{"formula": "CuIn2SeS3", "sg": "P1", "xc": "hybrid DFT (HSE06)", "calculated minimum direct band gap [eV]": 0.57}
{"formula": "Na3InAs2", "sg": "P21/c", "xc": "hybrid DFT (HSE06)", "calculated minimum direct band gap [eV]": 0.84, "calculated electronic band gap E_g with SOC included [eV]": 0.78}
{"formula": "Li3PrSb2", "sg": "P-3m1", "xc": "hybrid DFT (HSE06)", "remark": "4f levels left out", "calculated minimum direct band gap [eV]": 1.08}
{"formula": "BaSrTi2O6", "sg": "P4/mmm", "xc": "r2SCANh", "calculated minimum direct band gap [eV]": 3.27, "calculated electronic band gap E_g with SOC included [eV]": 3.04, "volumetric mass density [g/cm3]": 5.66, "decomposition energy (negative if stable) [meV per atom]": 5, "experiment": "BaSrTi2O6 (alloy, Pm-3m): smallest direct gap = 3.96 eV (film, optical transmittance), band gap = 3.46 eV (film, optical absorption edge)"}
{"formula": "RbBe2Br5", "sg": "C2", "xc": "hybrid DFT (HSE06)", "calculated minimum direct band gap [eV]": 6.08, "calculated electronic band gap E_g with SOC included [eV]": 5.91, "calculated spin-orbit-corrected direct band-gap energy [eV]": 5.91}
{"formula": "BaSrGaTaO6", "sg": "F-43m", "xc": "hybrid DFT (HSE06)", "calculated minimum direct band gap [eV]": 5.55, "calculated electronic band gap E_g with SOC included [eV]": 5.45}
{"formula": "KCd2RhF8", "sg": "P2/m", "xc": "hybrid DFT (HSE06)", "calculated minimum direct band gap [eV]": 3.91, "calculated electronic band gap E_g with SOC included [eV]": 3.82}
{"formula": "RbCuTiS3", "sg": "P21/m", "xc": "hybrid DFT (HSE06)", "calculated minimum direct band gap [eV]": 1.05, "calculated electronic band gap E_g with SOC included [eV]": 0.96}
{"formula": "Np(PO4)F", "sg": "C2/m", "xc": "hybrid DFT (HSE06)", "calculated minimum direct band gap [eV]": 3.73}
{"formula": "Dy3Si3O10F", "sg": "P21/c", "xc": "hybrid DFT (HSE06)", "remark": "4f levels left out", "calculated minimum direct band gap [eV]": 7.01}
{"formula": "SrPbTc2O6", "sg": "R32", "xc": "hybrid DFT (HSE06)", "calculated minimum direct band gap [eV]": 2.77}
{"formula": "CsInO2", "sg": "I-42d", "xc": "hybrid DFT (HSE06)", "calculated minimum direct band gap [eV]": 3.37}
{"formula": "SrGa4O7", "sg": "C2/c", "xc": "GW (G₀W₀@r2SCAN)", "calculated minimum direct band gap [eV]": 5.23, "QP renormalization factor Z_VBM": 0.77, "QP renormalization factor Z_CBM": 0.85, "calculated electronic band gap E_g with SOC included [eV]": 5.21, "calculated spin-orbit-corrected direct band-gap energy [eV]": 5.23}
{"formula": "C15H12O2S", "sg": "P-1", "xc": "hybrid DFT (HSE06)", "calculated minimum direct band gap [eV]": 3.78, "calculated electronic band gap E_g with SOC included [eV]": 3.69}
{"formula": "Fe3CrV2(PO4)6", "sg": "P1", "xc": "hybrid DFT (HSE06)", "calculated minimum direct band gap [eV]": 3.24}
{"formula": "Ga3SiCN3", "sg": "Pmn21", "xc": "hybrid DFT (HSE06)", "calculated minimum direct band gap [eV]": 3.47}
{"formula": "KPbRhO4", "sg": "Imma", "xc": "hybrid DFT (HSE06)", "calculated minimum direct band gap [eV]": 1.60, "calculated electronic band gap E_g with SOC included [eV]": 1.57, "calculated spin-orbit-corrected direct band-gap energy [eV]": 1.57}
{"formula": "ZnSO4·4H2O", "sg": "P21/c", "xc": "r2SCAN+rVV10", "calculated minimum direct band gap [eV]": 5.51}
{"formula": "Hf(CN2)2", "sg": "Pbcn", "xc": "hybrid DFT (HSE06)", "calculated minimum direct band gap [eV]": 3.86, "calculated electronic band gap E_g with SOC included [eV]": 3.86}
{"formula": "LiHgPS4", "sg": "I-4", "xc": "hybrid DFT (HSE06)", "calculated minimum direct band gap [eV]": 3.56, "calculated electronic band gap E_g with SOC included [eV]": 3.35, "calculated spin-orbit-corrected direct band-gap energy [eV]": 3.56}
{"formula": "C10H12N2O5S", "sg": "P21", "xc": "hybrid DFT (HSE06)", "calculated minimum direct band gap [eV]": 5.04, "calculated electronic band gap E_g with SOC included [eV]": 4.93}
{"formula": "monoclinic NiWO4", "xc": "hybrid DFT (HSE06)", "calculated minimum direct band gap [eV]": 4.06, "experiment": "NiWO4 (P2/c): smallest direct gap = 3.0 eV (nanostructure, UV-Vis-NIR absorbance)"}
{"formula": "SrZrTeO6", "sg": "P-31c", "xc": "DFT (r2SCAN)", "calculated minimum direct band gap [eV]": 3.80, "calculated electronic band gap E_g with SOC included [eV]": 3.68}
{"formula": "LiI", "sg": "Fm-3m", "xc": "hybrid DFT (HSE06)", "calculated minimum direct band gap [eV]": 5.27, "experiment": "optical gap = 5.94 eV (lowest exciton peak)"}
{"formula": "La2Mg3SiP6", "sg": "Pnma", "xc": "hybrid DFT (HSE06)", "calculated minimum direct band gap [eV]": 0.67, "calculated electronic band gap E_g with SOC included [eV]": 0.63}
{"formula": "FrSrAsO4", "sg": "P21/m", "xc": "hybrid DFT (HSE06)", "calculated minimum direct band gap [eV]": 5.45, "calculated electronic band gap E_g with SOC included [eV]": 5.45, "calculated spin-orbit-corrected direct band-gap energy [eV]": 5.46}
{"formula": "FrCa(CO3)F", "sg": "P-62m", "xc": "hybrid DFT (HSE06)", "calculated minimum direct band gap [eV]": 6.12, "calculated electronic band gap E_g with SOC included [eV]": 6.11, "calculated spin-orbit-corrected direct band-gap energy [eV]": 6.11}
{"formula": "CsS2O4", "sg": "P21/c", "xc": "hybrid DFT (HSE06)", "calculated minimum direct band gap [eV]": 3.80, "calculated electronic band gap E_g with SOC included [eV]": 3.80}
{"formula": "RbTlGeSeS2", "sg": "C2/m", "xc": "r2SCAN+rVV10", "calculated minimum direct band gap [eV]": 2.22, "calculated electronic band gap E_g with SOC included [eV]": 1.78}
{"formula": "Sr3PbBr8", "sg": "C222", "xc": "r2SCAN+rVV10", "calculated minimum direct band gap [eV]": 4.57, "calculated electronic band gap E_g with SOC included [eV]": 3.62}
{"formula": "La2MgHfO6", "sg": "R-3", "xc": "hybrid DFT (HSE06)", "calculated minimum direct band gap [eV]": 6.34, "calculated electronic band gap E_g with SOC included [eV]": 6.27, "calculated spin-orbit-corrected direct band-gap energy [eV]": 6.29}
{"formula": "RbAcTa2O7", "sg": "P4/mmm", "xc": "hybrid DFT (HSE06)", "calculated minimum direct band gap [eV]": 4.16, "calculated electronic band gap E_g with SOC included [eV]": 3.84}